RPA gives ErVO4 [I41/amd] (on the r2SCAN structure) a bulk modulus of 146 GPa. As measured, ErVO4 (I41/amd) has a bulk modulus of 134 GPa (single crystal, single-crystal XRD in helium).
r²SCAN predicts that orthorhombic GaZn₃Sr₄ [Pmm2] has a bulk modulus of 28 GPa.
GGA-PBEsol predicts that trigonal Al₄As₃Sb [P3m1] has a bulk modulus of 66 GPa.
r²SCAN gives orthorhombic In₄Rh₂LaSr [Amm2] a bulk modulus of 70 GPa.